| formula | symmetry | case | theory | remark | result | measured |
|---|---|---|---|---|---|---|
| melt-quenched amorphous In2O3–HfO2–Ga2O3 (38.5 mol% In2O3, 46.2 mol% HfO2, 15.4 mol% Ga2O3) | - | - | r2SCAN+rVV10 | a learned potential made the glass | electronic dielectric constant 4.18; static dielectric constant 16.2 | - |
| Mg2CrV3O8 | R-3 | - | r2SCAN+U | - | rms displacement at 298 K (Mg, c) 0.070 Å; rms displacement at 298 K (Mg, perpendicular to c) 0.070 Å; rms displacement at 298 K (Cr, c) 0.057 Å; rms displacement at 298 K (Cr, perpendicular to c) 0.060 Å; rms displacement at 298 K (V, c) 0.063 Å; rms displacement at 298 K (V, perpendicular to c) 0.061 Å | - |
| La7Y | Fm-3m | - | r²SCAN | - | plasma frequency 3.19 eV; rms Fermi velocity 2.85 ×10⁵ m/s; resistivity times mean free path 15.2 ×10⁻¹⁶ Ω m² | - |
| CsIrV2O8 | P-3 | - | r²SCAN | - | mean field temperature 257 K; Curie Weiss temperature 256 K | - |
| Y2Ag3Zn | Pmm2 | - | r²SCAN | - | elastic constant (C11) 72.3 GPa; elastic constant (C12) 47.4 GPa; elastic constant (C13) 52.7 GPa; elastic constant (C22) 132 GPa; elastic constant (C23) 84.6 GPa; elastic constant (C33) 129 GPa | - |
| CaMg6NiO8 | P4/mmm | - | r²SCAN | - | Neel temperature 237 K; mean field temperature 474 K; Curie Weiss temperature -476 K; magnon bandwidth 135 meV; fastest magnon speed 62 km/s; slowest magnon speed 11 km/s | - |
| RbTl2F8 | C2/m | - | r²SCAN | - | magnetic moment 0.09 μB/atom | - |
| kesterite-type Cu2ZnGeTe4 | - | - | HSE06+D3 | - | calculated least direct gap 0.96 eV; calculated band gap with spin-orbit coupling 0.50 eV; density 6.17 g/cm³; energy above competing phases -5 meV/atom | Cu2ZnGeTe4 (stannite, I-42m): density = 6.067 g/cm³ (300 K, X-ray) |
| CdBeZn2O4 | I-42m | - | HSE06 | - | volume 11.2 Å³/atom | - |
| LiPd6Ge | Fm-3m | - | r²SCAN | - | density 10.28 g/cm³; energy above competing phases 67 meV/atom; cohesive energy 4.08 eV/atom; states at Fermi level 0.86 per eV per atom | - |
| melt-quenched amorphous Sb17Te51Se32 (at.%) | - | - | r2SCAN with HSE06's shift | a learned potential made the glass | refractive index at 1550 nm 4.478 | - |
| Ag2Nb4O11 | Cc | - | HSE06 | - | calculated band gap 3.76 eV | Ag2Nb4O11 (R3c): band gap = 3.1 eV |
| LiCaCrF6 | P-31c | at 300 K | r2SCAN+U | - | cubic forces at classical thermal displacements percent of harmonic 19; four phonon percent of heat carrying phonons scattering 8; tunnelling percent of conductivity 14 | - |
| Nb2Pt | I4/mcm | at 9 GPa | r²SCAN | - | change in volume -3.679 % | - |
| AcWN3 | P4mm | (100) surface | r²SCAN | - | surface energy 1.46 J/m2 | - |
| Tl2SrPuCl8 | P2/m | - | r2SCAN+rVV10 | - | distance to the next valence band of its spin 0.25 eV | - |
| Mg2VN3 | Cmc21 | Mg-on-vanadium antisite, in the growth that favours it most | r2SCAN with HSE06 band edges | - | formation energy with Fermi level at valence band top (charge -3) 9.81 eV | - |
| Sc8As3P3S | R-3m | - | r²SCAN | - | electrons per atom (filled shells, Sc 3d) 1.8; band centre from the Fermi level (filled shells, Sc 3d) -2.72 eV; electrons per atom (filled shells, As 4s) 1.6; band centre from the Fermi level (filled shells, As 4s) -11.11 eV; electrons per atom (filled shells, As 4p) 4.1; band centre from the Fermi level (filled shells, As 4p) -2.98 eV | - |
| C15 Laves phase GdRu2 | Fd-3m | - | r²SCAN | - | magnetic moment 1.84 μB/atom | GdRu2 (phase not stated): saturation moment per atom = 2.12 μB |
| AgRhF4 | C2/c | - | r²SCAN | without LO-TO splitting | highest zone-center phonon 553 cm-1 | - |
| CaYIn6 | P4/mmm | - | r²SCAN | - | bulk modulus 51 GPa | - |
| Rb2WO2F4 | C2/m | - | r²SCAN | - | mean distance from the Rb site to its 12 nearest neighbours 3.060 Å | - |
| C16H15 | P-1 | - | r2SCAN+rVV10 | - | elastic constant (C24) -1.4 GPa; elastic constant (C25) 0.1 GPa; elastic constant (C26) 1.5 GPa; elastic constant (C34) 2.0 GPa; elastic constant (C35) 0.3 GPa; elastic constant (C36) 2.1 GPa | - |
| enargite Cu3AsS4 | - | electrons as charge carriers | r2SCAN + spin-orbit coupling | The undoped crystal's own electrons and holes change the coefficient by 10 μV/K or more up to 10¹⁸ per cm³ at 300 K, up to 10¹⁹ at 600 K and up to 10²⁰ at 900 K, and the second set's often at heavier doping and lower temperature too. Those values hang on the gap, and on giving electrons and holes the same relaxation time. r2SCAN usually makes a gap too narrow. HSE06 gives these bands a gap of 0.94 eV | Seebeck coefficient at 600 K (doping 1e+18 per cm³) -112 μV/K; Seebeck coefficient at 600 K (doping 1e+19 per cm³) -201 μV/K; Seebeck coefficient at 600 K (doping 1e+20 per cm³) -216 μV/K; Seebeck coefficient at 600 K (doping 1e+21 per cm³) -101 μV/K | - |